DFT results

r2SCAN+rVV10 gives HfTe5 (Cmcm) a volume of 33.6 Å³/atom. As measured, it has a volume of 32.95 Å³/atom (diffraction).